Computed values

With r²SCAN, we obtain for Sr2Au4SnSi3 [P-4m2] a g(E_F) of 0.34 per eV per atom.
As measured, Ca3V2O8 (R3c) has a band gap of 3.55 eV (powder, UV-vis diffuse reflectance). Calculations on Ca3V2O8 [C2/c] with HSE yield a calculated energy gap of 5.20 eV.